Simulation summary

Calculations on monoclinic As₂Ca₃La₃PS₃ (Cm) with LDA yield a hole mass (harmonic mean over directions) of 0.546 m_e. With r2SCAN, we obtain for a fluorite-type CoSi₂(100) slab (terminated by 2 Si over Co) a work function of 4.75 eV. Measurements on CoSi2 (Fm-3m) find a work function of 4.77 eV (photoemission in ultrahigh vacuum).